First-principles data

Experiment gives Cl1 K1 (Fm-3m) a volume of 31.15 Å³/atom (diffraction).
Task: estimate the r²SCAN result for Cl1 K1.
Answer: V/N 31.1 Å³ per atom

Task: estimate the HSE06 result for Li1 O2 Sc1 in No. 141.
Answer: calculated direct band gap 5.747 eV

Task: estimate the r2SCAN+rVV10 result for YMnSbO in P4/nmm.
Answer: max. atomic moment 3.95 μ_B, J_s 0.00 T and FM stabilisation energy against the most favourable competing order -342 meV per magnetic atom

Q: What does r²SCAN give for B1 Ba2 F2 Na1 O3 in No. 113?
A: The V/N is 15.1 Å³ per atom.

Task: estimate the LDA result for Ca1 O2 Zn1 in No. 141.
Answer: effective mass of electrons 0.34 m0

Q: What does GGA-PBE give for Li2NiMnO4 in P2/c?
A: The max. atomic moment is 2.39 μ_B, the J_s is 0.00 T and the FM stabilisation energy against the most favourable competing order is -39 meV per magnetic atom.

Q: What does r2SCAN, from the optical spectrum give for WNi4P16 in C2/c (wavelength: 633, thickness: 10)?
A: The ħω_p (Drude) is 1.90 eV.

Task: estimate the LDA result for a sheet of Ni2 Se1 Te1 in No. 99 (1 ML).
Answer: cleavage energy E_cl 0.71 J m⁻²

Task: estimate the r²SCAN result for N3 Ta1 Th1 in No. 62.
Answer: ΔH_f -1.71 eV/atom

Q: What does PBE+D3(BJ) give for a sheet of Mo1 S4 W1 in No. 8 (2-layer stack)?
A: The cleavage energy E_cl is 0.57 J m⁻².

Q: What does r²SCAN give for K1 La1 O6 Tc2 in No. 225?
A: The density is 6.33 g/cc and the cohesion energy is 5.71 eV/atom.

Q: What does r2SCAN+rVV10 give for Ca3 Sb2 in No. 62?
A: The density is 3.77 g/cc, the decomposition energy (negative if stable) is 28 meV/atom and the cohesion energy is 3.64 eV/atom.

Task: estimate the r2SCAN+U result for O6 Si1 V3 in No. 2.
Answer: ΔH_f -2.56 eV/atom

Measurements on RuO2 (P42/mnm) find a volume of 10.46 Å³/atom (diffraction).
Task: estimate the r2SCAN+D3(BJ) result for rutile-type RuO2.
Answer: V/N 10.3 Å³ per atom

Q: What does r2SCAN+rVV10 give for Cl2 La3 Si3 in No. 12?
A: The ΔH_f is -1.54 eV/atom.

Q: What does MACE-MPA-0 (machine-learned potential) give for ilmenite-type CaSnO3(0001) surface (15.2-Å-thick slab)?
A: The surface energy σ is 0.88 J m⁻².

Q: What does DD-r2SCANH give for NaLi2AlF6 in R3?
A: The calculated bandgap energy is 14.65 eV.

Task: estimate the r2SCAN+D4 result for Cl5 Sc1 Zr4 in No. 2.
Answer: density 4.25 g/cc, decomposition energy (negative if stable) 9 meV/atom and D(E_F) 0.19 per eV per atom

Q: What does GGA-PBEsol give for SnSi3 in P-4m2 (+1.5% biaxial strain in the (001) plane)?
A: The elastic modulus C33 is 110.2 GPa, the elastic modulus C44 is 56.19 GPa, the E_strain is 4.054 meV/atom, the direction-averaged in-plane stress σ_ip (positive for tension) is 1.914 GPa, the Voigt-Reuss-Hill Poisson ratio ν_VRH is 0.231 and the longitudinal wave velocity of the polycrystalline aggregate is 6.068 km/s.

In the lab, In0.75Al0.25N (alloy, P63mc) shows an electron mobility of 2 cm²/(V s) (film, 8e+19 carriers per cm³).
Task: estimate the PBEsol on HSE06 bands with spin–orbit coupling result for Al1 In3 N4 in No. 215.
Answer: orientation-averaged electron mobility at room temperature 1641 cm²/Vs and direction-averaged hole drift mobility at room temperature 19.36 cm²/Vs

Q: What does GGA-PBEsol give for SrAl2H2 in P-3m1?
A: The ρ_el-ph (T = 300 K, lowest-resistivity direction) is 24.94 uOhm cm, the ρ_max/ρ_min over crystal directions is 1.09, the electron-phonon resistivity at 77 K in the Ziman approximation is 3.33 uOhm cm, the phonon-limited temperature coefficient of resistivity α (300 K) is 0.399 % per K, the τ_Drude(300 K) is 63.0 fs and the plasma frequency (PBEsol) is 1.74 eV.

Q: What does r2SCAN+rVV10 give for C1 S1 W1 in No. 59?
A: The magnetic moment is 0.00 μB per atom.

Q: What does SevenNet-l3i5 (machine-learned potential) give for MgSnZn4O6 in Cm?
A: The ΔH_f is -1.51 eV/atom.

Task: estimate the GGA-PBE result for GaAl2N3 in I4/mmm (+1% uniaxial strain along [100]).
Answer: hole effective mass (harmonic mean over directions) 0.715 m0

Task: estimate the r²SCAN result for Ag1 Fe1 K1 Se2 in No. 119.
Answer: V/N 24.6 Å³ per atom

Task: estimate the WC result for Mg1 Pt1 in No. 198.
Answer: D(E) averaged from about 0.2 eV below to about 0.2 eV above E_F 0.403 states/eV per atom

Task: estimate the r2SCAN+D3(BJ) result for F4 Sn1 in No. 139 (-1.6% biaxial strain parallel to (001)) (remark: doubtful).
Answer: distance from fluorine to the closest atom in its first coordination shell 1.903 Å

Task: estimate the r²SCAN result for CsMnCu3Au4 in Cm.
Answer: max. atomic moment 4.04 μ_B, J_s 0.00 T, magnitude of the spin polarization at the Fermi level 0.0 % and FM stabilisation energy against the most favourable competing order -21 meV per magnetic atom

Q: What does r²SCAN give for Al1 Ga1 N2 in No. 156?
A: The hole effective mass (harmonic mean over directions) is 0.683 m0.

Task: estimate the GGA-PBEsol result for Co3 H1 Zn1 in No. 156 (remark: the magnetic order is undecided).
Answer: max. atomic moment 1.56 μ_B, J_s 1.02 T, magnitude of the spin polarization at the Fermi level 26 % and FM stabilisation energy against the most favourable competing order 3 meV per magnetic atom

Q: What does GGA-PBEsol give for Ca1 P2 Pd2 in No. 139?
A: The electron-phonon resistivity at 300 K is 17.9 uOhm cm.

Task: estimate the rev-vdW-DF2 result for Pt2 Te3 in No. 166.
Answer: density 10.60 g/cc, decomposition energy (negative if stable) 0 meV/atom and D(E_F) 0.29 per eV per atom